Crystal, Space group, Case, Theory, Remark, Result, experiment
Rb5TaS4F2, #38, -, r2SCAN with spin–orbit coupling, -, valence-band spin splitting Δv 0.00 meV; conduction-band spin splitting 5 meV; conduction-band spin-splitting constant α 0.08 eV Å, -
TaVNi4, #59, -, PET-OMat-S (machine-learned potential), -, V/N 12.4 A^3/atom, -
NbVMo2, #225, -, MACE-MPA-0 (machine-learned potential), -, lowest zone-center optical phonon frequency (negative if imaginary) 195.0 1/cm, -
C19H13BF2N2O2, #9, -, r2SCAN+rVV10 shifted to the HSE06 gap, -, "refractive index at 589 nm at 23° to the c axis 1.76; n (λ = 589 nm, E at 13° to a) 2.60; index of refraction along b at a wavelength of 589 nm 2.71", -
Cr3C2, #62, -, r²SCAN, -, D(EF) 0.37 per eV per atom, -
Ba2TmInSe5, #36, -, r2SCAN+rVV10 shifted to the HSE06 gap, -, na(589 nm) 2.73; index of refraction along b at a wavelength of 589 nm 2.67; refractive index nc at 589 nm 2.71, -
Ag3ReBr7, Cm, -, r2SCAN+rVV10, -, Vzz(Re) 1.60 ×10²¹ V/m²; EFG asymmetry parameter η at the Re site 0.90; magnitude of e²qQ/h at the Re site 75.3 MHz; highest pure quadrupole resonance frequency of rhenium 20.2 MHz, -
ZrMn4Al, #216, -, r²SCAN, -, mean local plus induced spin moment per Mn atom 2.59 Bohr magnetons, -
AcInSe3, #12, -, r2SCAN+rVV10, -, Vzz(In) 10.1 ×10²¹ V/m²; EFG asymmetry parameter η at the In site 0.90; magnitude of e²qQ/h at the In site 188 MHz; highest pure quadrupole resonance frequency of indium 29.1 MHz; Vzz(Ac) 16.0 ×10²¹ V/m²; EFG asymmetry parameter η at the Ac site 0.58, -
Ca3La2Si4, #14, -, r²SCAN, -, average partial charge on calcium by Bader partitioning 1.33 e; average partial charge on lanthanum by Bader partitioning 1.42 e; average partial charge on silicon by Bader partitioning -1.71 e, -
As2Te2S, #2, at 600 kelvin, r2SCAN+rVV10, -, phonon thermal conductivity 0.50 W/(m K); lattice thermal conductivity κl in the absence of isotopic disorder 0.50 W/(m K); κph with boundary scattering for 100 nm grains 0.44 W/(m K); phonon thermal diffusivity Dph 0.36 mm²/s; isochoric heat capacity per unit volume 1.38 MJ/(m³ K); heat-capacity-weighted anharmonic phonon linewidth as a percentage of frequency 5.3, -
ordered Ge0.25Si0.75, #166, -, r²SCAN, -, computed VBM–CBM gap 0.71 eV, -
La2FeAgN, #123, -, r²SCAN, -, 450 nm reflectance 44 %; 550 nm reflectance 48 %; 633 nm reflectance 46 %; 650 nm reflectance 45 %, -
Mg3Nb2O8, #64, -, r²SCAN, -, Mg RMS displacement per axis at 0 K 0.050 Å; Nb RMS displacement per axis at 0 K 0.033 Å; O RMS displacement per axis at 0 K 0.056 Å, -
ordered CaIn0.75Al0.25, #123, -, r²SCAN, -, n(In 5s) per atom summed over filled states 1.6; mean energy of the filled indium 5s states measured from the Fermi level -5.30 eV; n(In 5p) per atom summed over filled states 2.7; mean energy of the filled indium 5p states measured from the Fermi level -1.59 eV; n(Al 3p) per atom summed over filled states 2.7; mean energy of the filled aluminum 3p states measured from the Fermi level -1.49 eV, -
CaRhIrSi2, #119, -, r²SCAN, -, modulus of rigidity 92.6 GPa; Young's modulus (Y) 228 GPa; Poisson ratio (ν) 0.23; mass per unit volume 7.81 g/cm^3; hydrostatic bulk modulus 139 GPa; universal anisotropy 0.25, -
CuPt-type In0.5Ga0.5P, -, "P_In, defect formation energy minimized over growth conditions", r2SCAN with HSE06 band edges, further charges may be stable, formation energy at the VBM for charge state +2 -0.11 eV; formation energy at the VBM for charge state +1 0.50 eV; formation energy at the VBM for charge state 0 1.48 eV, -
Cd3Zn2Te5, Cm, -, HISS, -, computed smallest direct gap 2.018 eV; hole eff. mass (directional harmonic avg.) 0.242 mₑ, "Zn0.40Cd0.60Te (alloy, F-43m): band gap = 1.84 eV (film, 4.5 K, exciton photoluminescence plus binding energy)"
Ti2SiC MAX phase(10-12) surface, -, -, r²SCAN, -, E_surf 2.41 J m-2, -
CuSnBiTe3, P21/m, "(010) surface, 4.2 Å film", HSE, doubtful: this k-mesh is coarse for a metal, surface electron affinity 3.68 eV, -
Sc2InGe, #11, -, r²SCAN, -, imaginary part of the dielectric constant due to interband transitions at 3 eV 12; imaginary part of the dielectric constant due to interband transitions at 5 eV 12, -
Na3Ca2TaS6, C2/m, -, r²SCAN, -, energy separation ΔE to the next valence band 0.00 eV, -
RaMnO3, #194, -, r2SCAN with spin–orbit coupling, -, anisotropy constant K -0.26 MJ/m³; E_MCA -0.12 meV per magnetic atom, -
HfZrTiIr, #44, -, r²SCAN, -, elastic stiffness constant C11 175 GPa; elastic stiffness constant C12 108 GPa; elastic stiffness constant C13 113 GPa; elastic stiffness constant C22 245 GPa; elastic stiffness constant C23 102 GPa; elastic stiffness constant C33 218 GPa, -